Computed values

1. Al1 Na1 S2 [P-4m2, No. 115]: r2SCAN+D3(BJ) calculated smallest direct gap 3.299 eV
2. Co1 Mg8 [I4/mmm, No. 139]: DFT-r2SCAN elastic constant (C11) 47.0 GPa, elastic constant (C12) 38.3 GPa, elastic constant (C13) 37.3 GPa, elastic constant (C33) 58.4 GPa, elastic constant (C44) 51.4 GPa, elastic constant (C66) 48.2 GPa
3. Ge1 La1 Ti1 (100) surface [P4/nmm, No. 129], 6.2 Å film: DFT-PBEsol surface energy 1.42 J/m²
4. SrPd3S4 [Pm-3n]: DFT-r2SCAN formation energy -0.92 eV per atom
5. Al1 As3 In2 [P6_3mc, No. 186], In_i (q = 0) defect, 36-atom cell: DFT-r2SCAN largest shift of a host atom 0.276 Å
6. yavapaiite-type BaMo(PO4)2: DFT-HSE06 sizes of the largest moments within atomic spheres (Mo) 1.08 μB [experiment: ordered moment 1.42 μB (for Mo, with a calculated covalent form factor, at 1.5 K, by neutron diffraction, on a powder)]
7. In1 O6 Sc3 [R3, No. 146]: MS-B86bl onset of strong absorption (10 per μm) 4.891 eV, reflectance at 589 nm 13.40 %, refractive index at 589 nm 2.155, extinction coefficient at 589 nm 0.000, refractive index at 193 nm 2.506, extinction coefficient at 193 nm 1.256
8. C8H10Br2MnN4O2 [C2/c, No. 15]: r2SCAN+rVV10 mean phonon frequency (Mn) 170 cm-1, mean phonon frequency (C) 879 cm-1, mean phonon frequency (O) 321 cm-1, mean phonon frequency (N) 736 cm-1, mean phonon frequency (H) 1653 cm-1, mean phonon frequency (Br) 85 cm-1
9. Ge2 Pt1 Y1 [Immm, No. 71], n-type carriers: HSE06 with spin–orbit coupling Seebeck coefficient at 600 K (doping 1e+18 per cm³) 8 μV/K, Seebeck coefficient at 600 K (doping 1e+19 per cm³) 8 μV/K, Seebeck coefficient at 600 K (doping 1e+20 per cm³) 8 μV/K, Seebeck coefficient at 600 K (doping 1e+21 per cm³) 6 μV/K
10. La4Ga6O15 [Ima2]: r2SCAN shifted to the HSE06 gap onset of direct absorption at 1 per μm 5.07 eV, calculated onset above band gap 0.35 eV, onset of direct absorption at 10 per μm 6.04 eV, direct absorption at 589 nm 0.00 per μm, efficiency of an ideal solar cell 0.5 μm thick by direct absorption 0.0 %
11. Bi1 P1 Sb1 [P-1, No. 2]: r2SCAN+rVV10 formation energy 0.08 eV per atom
12. Ca1 F4 Zn1 [Cmc2_1, No. 36]: r2SCAN shifted to the HSE06 gap onset of direct absorption at 1 per μm 7.94 eV, calculated onset above band gap 1.06 eV, onset of direct absorption at 10 per μm 8.55 eV, direct absorption at 589 nm 0.00 per μm, efficiency of an ideal solar cell 0.5 μm thick by direct absorption 0.0 %
13. LiPrO2 [P21/c], Cl on O's site, site 4e at 0.07 0.63 0.8: DFT-HSE06 (remark: further charges may be stable; 4f levels left out) transition level above valence band (+1/0) 4.62 eV, transition level below conduction band (+1/0) 0.34 eV
14. Ag2 Mg1 Se4 Sn1 [I-4, No. 82]: r2SCAN with spin–orbit coupling (remark: The undoped crystal's own electrons and holes change the coefficient by 10 μV/K or more up to 10¹⁹ per cm³ at 900 K, and the second set's often at heavier doping and lower temperature too. Those values hang on the gap, and on giving electrons and holes the same relaxation time. r2SCAN usually makes a gap too narrow. HSE06 gives these bands a gap of 1.27 eV) undoped Seebeck coefficient (a, 600 K) -483 μV/K, undoped Seebeck coefficient (a, 900 K) -332 μV/K, undoped Seebeck coefficient (c, 600 K) -441 μV/K, undoped Seebeck coefficient (c, 900 K) -312 μV/K
15. Cu1 La1 Mg1 P2 [P3m1, No. 156]: DFT-r2SCAN elastic constant (C11) 149 GPa, elastic constant (C12) 43.0 GPa, elastic constant (C13) 51.4 GPa, elastic constant (C33) 132 GPa, elastic constant (C44) 43.0 GPa, elastic constant (C14) 5.1 GPa
16. CaYSb [I4/mmm]: r2SCAN+rVV10 absorption of a small sphere in water (400 to 700 nm) 10 μm²/μm³, absorption of a small sphere in water (700 to 1350 nm) 9.1 μm²/μm³
17. P4/mbm Mo3B2(100) on 6H SiC(10-10): r2SCAN+rVV10 with HSE06 band edges (remark: this method failed a lab check: a barrier's change between two metals on one substrate) electron barrier 1.27 eV, hole barrier 1.64 eV
18. Ge2 Hf1 Sb2 Ti1 [P4mm, No. 99]: DFT-r2SCAN states at Fermi level with spin-orbit coupling 0.37 per eV per atom
19. LaRhPtGe2 [P4/nmm]: DFT-r2SCAN colour CIELAB (L*) 75, colour CIELAB (a*) 2, colour CIELAB (b*) 1, colour CIELAB (C*) 2
20. Cu1 Pd1 Ti1 Zn1 [F-43m, No. 216]: DFT-r2SCAN reflectance (450 nm) 36 %, reflectance (550 nm) 44 %, reflectance (633 nm) 50 %, reflectance (650 nm) 51 %
21. NiAs-type magnesium telluride: r2SCAN with spin–orbit coupling (remark: The undoped crystal's own electrons and holes change the coefficient by 10 μV/K or more up to 10¹⁸ per cm³ at 900 K, and the second set's often at heavier doping and lower temperature too. Those values hang on the gap, and on giving electrons and holes the same relaxation time. r2SCAN usually makes a gap too narrow. HSE06 gives these bands a gap of 1.24 eV) undoped Seebeck coefficient (a, 600 K) -638 μV/K, undoped Seebeck coefficient (a, 900 K) -399 μV/K, undoped Seebeck coefficient (c, 600 K) -325 μV/K, undoped Seebeck coefficient (c, 900 K) -308 μV/K
22. Al4 N3 P1 [P-43m, No. 215], at 8 GPa: DFT-r2SCAN lowest optical phonon at the zone centre (negative if imaginary) 254.3 cm⁻¹, mean lattice thermal conductivity at 300 K 93.73 W/(m K), mean lattice thermal conductivity at 300 K with a single isotope of each element 93.76 W/(m K)
23. HgTl2SnI4 [C2/m]: MACE-MPA-0 (machine-learned potential) volume 42.8 Å³ per atom
24. rock-salt PaN(100)/tetragonal CaO2(001): r2SCAN+rVV10 shortest distance across 2.04 Å, interface dipole -1.66 eV